DFT results

Crystal	Symmetry	System	experimental value	Theory	Remark	Result
rhombohedral Bi2STe2	No. 160	freestanding sheet, 2L	-	MACE-MPA-0+D3(BJ) (machine-learned potential)	-	cleavage energy 0.42 J/m2
Mo2SBr2	Cmcm	-	-	r2SCAN+rVV10	or more	hole mass in the heaviest direction 50 mₑ
Y3Ag2Ir	P-3m1	-	-	revTPSS	doubtful: it includes the strain energy of another functional's geometry	energy of mixing from YIr and YAg in the Pm-3m structure -28.24 meV/atom
triclinic K6Mn6Ni5O23	No. 1	-	-	r2SCAN+U	-	volume 12.7 Å³/atom
Heusler Fe2SnTi	No. 225	-	-	r2SCAN+rVV10	doubtful: it includes the strain energy of another functional's geometry	energy of formation -0.13 eV/atom
tetragonal BeN2Th	No. 122	-	-	r2SCAN+rVV10	-	mean electron mass 0.85 m_e
rhombohedral GeI2La2	No. 166	-	-	r2SCAN+rVV10	-	density 5.34 g/cm³; energy above competing phases -18 meV/atom; cohesive energy 4.56 eV/atom
CdI2	-	freestanding sheet	-	r²SCAN	-	mean distance to the nearest neighbour 2.816 Å; height between the outermost atoms 3.496 Å; lattice constant a 4.417 Å; mean distance from the Cd site to its 4 nearest neighbours 2.816 Å
tetragonal Ga2N4ScY	No. 99	constrained to the YScIn2N4 lattice	-	PBEsol	-	calculated band gap 0.26 eV
Fe4N3	Pm-3m	-	-	r²SCAN	-	density 6.59 g/cm³; cohesive energy 4.66 eV/atom; states at Fermi level 0.593 per eV per atom
ε-NTi2	-	+1.6% [110] uniaxial strain	unstrained NTi2 (P42/mnm): volume 12.37 Å³/atom (diffraction)	PBEsol	-	volume 12.1 Å³/atom
hexagonal HfO3Ti2	No. 189	-	-	PET-OMAD, quasi-harmonic to first order (on a structure that the potential relaxed and DFT didn't)	-	mean linear thermal expansion at 300 K by a learned potential 7.1 10⁻⁶/K; mean linear thermal expansion from 300 to 1000 K by a learned potential 8.7 10⁻⁶/K; mean Grüneisen parameter at 300 K by a learned potential 1.43; thermal expansion along a at 300 K by a learned potential 4.0 10⁻⁶/K; thermal expansion along b at 300 K by a learned potential 4.0 10⁻⁶/K; thermal expansion along c at 300 K by a learned potential 13.4 10⁻⁶/K